At the r2SCAN+rVV10 with HSE06 band edges level, F on the O site in zirconium molybdate (C2/m) (site 4i at 0.39 0 0.63, in the growth that favours it most) (remark: further charges may be stable) shows a charge-state +1 formation energy (EF at the VB maximum) of -2.40 eV and a charge-state 0 formation energy (EF at the VB maximum) of 0.61 eV.

According to r²SCAN, V6PtIn (Pm-3) has an unscreened Drude ħω_p of 2.10 eV, a lowest plasmon excitation energy of 17.70 eV, a plasmonic figure of merit −ε′/ε″ at 633 nm of 0.04, a solar absorptivity of the opaque material of 37 %, a VLT (10 nm film) of 14 % and a mean ε2 over 800–2500 nm (interband only, no Drude term) of 54.

At the vdW-DF2 level, Cs4CrSe4 (I-42m) shows a maximum local spin moment of 1.893 μB.

According to rVV10, Na2RuCl6 (R-3) has a K0 of 20 GPa.

At the r²SCAN level, MoPt6Au (P4/mmm) shows a V/N of 15.5 Å³ per atom.

At the r2SCAN+rVV10 level, Sr4Pt3Bi8 (P-4m2) shows a minimum Pt–Bi interatomic distance of 2.69 Å, a nearest-neighbour Bi–Bi distance of 3.32 Å and a minimum Sr–Pt interatomic distance of 3.35 Å.

At the r²SCAN level, Cr3Si-type triniobium aluminide shows a Nb 4d projected DOS at the Fermi level (states/eV per Nb atom) of 1.82 and an Al 3p projected DOS at the Fermi level (states/eV per Al atom) of 0.49.

At the r²SCAN level, FeRuP2 (Pmc21) shows a magnetization M of 0.00 μB per atom.

According to r²SCAN, LaRuRhAs2 (I-4m2) has an EFG tensor eigenvalue Vzz for La of -3.29 ×10²¹ V/m², an EFG asymmetry parameter η at the La site of 0.00, a magnitude of CQ(La) of 16.4 MHz, a frequency of the uppermost La NQR line of 3.51 MHz, an EFG tensor eigenvalue Vzz for Ru of -0.23 ×10²¹ V/m² and an EFG asymmetry parameter η at the Ru site of 0.00.

According to r2SCAN+rVV10, rhombohedral LiCoO2 (10-14) on top of cubic SrTiO3 (110), coincidence cell 2 has a W_sep of 0.866 J/m^2, a shortest distance across the interface of 1.89 Å and an interface dipole of 0.133 eV.

According to r2SCAN+rVV10 shifted to the HSE06 gap, KScSe4 (P4/nbm) has a calculated absorption onset energy minus bandgap of 1.40 eV, a direct absorption edge (α = 10 μm⁻¹) of 2.40 eV, a direct optical absorption coefficient α at λ = 589 nm of 0.0095 per μm and a photovoltaic efficiency limit of a 0.5 μm film from direct optical transitions of 4.8 %.

According to r2SCAN + SOC, Ca3VBr8 (R-3m) has a magnetic anisotropy constant K of 0.013 MJ/m³ and a magnetic anisotropy energy (MAE) of 0.030 meV per magnetic atom.

At the diffusion Monte Carlo on cohesion (with LDA's fixed nodes, against r2SCAN) level, thortveitite (scandium disilicate) (C2/m) shows a diffusion Monte Carlo correction to the cohesive energy of 0.03 eV/atom.

At the r²SCAN level, ZnGaAl2 (P4/mmm) shows a Drude plasma energy ħΩ_p of 11.71 eV, a Fermi velocity vF (rms) of 15.6 ×10⁵ m/s, a resistivity–mean free path product (ρλ) of 5.87 ×10⁻¹⁶ Ω m², an ωp,min of 11.31 eV, a largest principal plasma frequency of 11.90 eV and a product of bulk resistivity and mean free path (ρ0λ) along the optimal axis of 5.71 ×10⁻¹⁶ Ω m².

When TaMn2 (P63/mmc) is measured, the Debye temperature is 370 K (polycrystal, calorimetric, low-temperature). At the r²SCAN level, TaMn2 Laves phase (remark: metallic, and in good metals electrons carry most of the heat) shows a Pugh ratio (K/G) of 1.03, a vl of 4.91 km s⁻¹, a transverse wave speed cT of 3.19 km s⁻¹, an average sound speed v_avg of 3.50 km s⁻¹, a Debye temperature (ΘD) of 430 K and a theoretical minimum κL of 1.1 W/(m·K).

When VB2 (P6/mmm) is measured, the bulk modulus is 322 GPa. At the LAK level, AlB2-type vanadium diboride (P6/mmm) shows a K0 of 297 GPa.

According to r²SCAN, HfZr2Sn (P4/mmm) has an EFG tensor eigenvalue Vzz for Hf of -22.8 ×10²¹ V/m², an EFG asymmetry parameter η at the Hf site of 0.00, a magnitude of CQ(Hf) of 1854 MHz, a frequency of the uppermost Hf NQR line of 397 MHz, an EFG tensor eigenvalue Vzz for Zr of -6.94 ×10²¹ V/m² and an EFG asymmetry parameter η at the Zr site of 0.26.

According to r²SCAN, Sc8MgC5 (C2/m) has an elastic modulus c44 of 36.1 GPa, an elastic modulus c55 of 37.1 GPa, an elastic modulus c66 of 57.3 GPa, an elastic modulus c15 of -2.5 GPa, an elastic modulus c25 of 10.9 GPa and an elastic modulus c35 of 11.1 GPa.

According to r2SCAN+rVV10, C12H12ClNO2S3 (P-1) has a minimum C–S interatomic distance of 1.64 Å and a minimum C–Cl interatomic distance of 1.73 Å.

According to r2SCAN+rVV10, TlLa2CuSe4 (Cmcm) has a V/N of 28.3 Å³ per atom.

At the r²SCAN level, La2MgAlO6 (R-3) shows a σ_abs/V for a small spherical nanoparticle in water at λ = 400–700 nm of 2.8 μm²/μm³ and a σ_abs/V for a small spherical nanoparticle in water at λ = 700–1350 nm of 22 μm²/μm³.

At the rev-vdW-DF2 level, HfZrTi2Te8 (P2/m) (1 + 1 superlattice) (remark: doubtful: the k-mesh, or the interpolation on it, may be too coarse) shows a D(E) averaged from about 0.4 eV below to about 0.4 eV above EF of 0.454 states/eV per atom.

At the r2SCAN+rVV10 level, Ce3GaBr3 (Pm-3m) shows a minimum Ce–Br interatomic distance of 3.02 Å and a minimum Ce–Ga interatomic distance of 3.02 Å.

According to r²SCAN, YRh4O8 (R-3m) has a minimum Rh–O interatomic distance of 1.99 Å and a minimum Y–O interatomic distance of 2.31 Å.